Experimentally, PdS2 (Pbca) has a volume of 18.99 Å³/atom (diffraction). 1T-PdS₂ (P-3m1, no. 164) was studied in r2SCAN+rVV10, where its mean atomic volume equals 17.6 Å³/atom.
Experiment gives Pt2Te3 (R-3m) a volume of 23.54 Å³/atom (diffraction). Pt2Te3 (R-3m) was studied in optB86b-vdW, where its mean atomic volume equals 24.1 Å³/atom.
As measured, AsCo (Cmcm) has a volume of 13.43 Å³/atom (diffraction). NiAs-type AsCo was studied in PBEsol, where its mean atomic volume equals 13.2 Å³/atom.
GeSi (P6₃mc, no. 186) was studied in r2SCAN+rVV10, where its mean atomic volume equals 21.1 Å³/atom.